Calculations on intermetallic Ta₂Nb₇ (#12) (-2% (100) biaxial strain) with DFT-r2SCAN yield a volume of 18 Å³ per atom.

With SevenNet-l3i5 (machine-learned potential), we obtain for AgNa₂ORbS (#31) a volume of 25 Å³ per atom.

Calculations on the barium magnesium telluride BaMg₂Te₃ (#71) with DFT-r2SCAN yield a volume of 33 Å³ per atom.

Calculations on YSc2Cu2 (P4/mbm) with DFT-r2SCAN yield a volume of 20 Å³ per atom.

With DFT-r2SCAN, we obtain for the strontium nickel germanide SrNi₅Ge₃ (#63) a volume of 15 Å³ per atom.

With r2SCAN+rVV10, we obtain for MoSe₃TeZr (#156) (-1% (0001) biaxial strain) a volume of 24 Å³ per atom.

With DFT-r2SCAN, we obtain for chalcopyrite ZnGeAs2 (I-42d) a volume of 23 Å³ per atom. Experimentally, it has a volume of 22.40 Å³/atom (diffraction).

Calculations on FeMgNaO₁₂S₃ (#148) with r2SCAN+U yield a volume of 13 Å³ per atom.

With WC, we obtain for intermetallic Ru₂NiCuAl₂ (#99) (pressure: 5 GPa) a volume of 12 Å³ per atom.

Calculations on BaOPb₂Sb₂Sr (#44) with DFT-PBEsol yield a volume of 30 Å³ per atom.

Calculations on Cs4Np3VS8 (R-3m) with r2SCAN+rVV10 yield a volume of 28 Å³ per atom.

Calculations on intermetallic Fe₃Ga₂Al (#74) with DFT-r2SCAN yield a volume of 13 Å³ per atom.

Calculations on TaMoCr2C2 (Pm) with DFT-PBEsol yield a volume of 11 Å³ per atom.

Calculations on herzenbergite (stannous sulfide) with vdW-DF-cx yield a volume of 24 Å³ per atom. Measurements on SnS (Pnma) find a volume of 24.19 Å³/atom (diffraction).

Calculations on MgPb4SSe4 (I4/m) (-0.5% biaxial strain in the (001) plane) with DFT-PBEsol yield a volume of 26 Å³ per atom.

Calculations on the calcium niobium oxide CaNb₂O₅ (#59) with DFT-PBEsol yield a volume of 13 Å³ per atom.

With r2SCAN+rVV10, we obtain for Rb3MgPa3S8 (R-3m) a volume of 29 Å³ per atom.

Calculations on LiCdNbO4 (Cmcm) with DFT-r2SCAN yield a volume of 13 Å³ per atom.

With DFT-r2SCAN, we obtain for CuNb4S8 (P63/mmc) a volume of 18 Å³ per atom.

Calculations on the magnesium vanadium oxide MgV₄O₁₀ (#38) with r2SCAN+U yield a volume of 14 Å³ per atom.

Calculations on AlSbO4 (C2/m) with DFT-r2SCAN yield a volume of 12 Å³ per atom.

Calculations on MnCoC2 (Amm2) (at 6 GPa) with DFT-HSE06 yield a volume of 8 Å³ per atom.

With r2SCAN+rVV10, we obtain for C₂₄H₂₄O₂S₆ (#2) a volume of 10 Å³ per atom.

Calculations on intermetallic VRuPtAu (#47) with MACE-MPA-0 (machine-learned potential) yield a volume of 15 Å³ per atom.

With DFT-HSE06, we obtain for Pb2LaTaO6 (C2/m) a volume of 16 Å³ per atom.